Calculated properties

Measurements on MoP (P-6m2) at ambient pressure find a volume of 14.35 Å³/atom (diffraction).
Task: estimate the r2SCAN meta-GGA result for WC-type MoP (at 16 GPa).
Answer: average volume per atom 14 A^3/atom

Q: What does r2SCAN meta-GGA give for CsCl-type RhAl (at 3 GPa)?
A: The average volume per atom is 13 A^3/atom.

Task: estimate the r2SCAN meta-GGA result for NaNb3Au2 (space group P4/mmm).
Answer: average volume per atom 19 A^3/atom

Q: What does r²SCAN+U give for triclinic LiNiVF₇ (space group P-1, no. 2)?
A: The average volume per atom is 11 A^3/atom.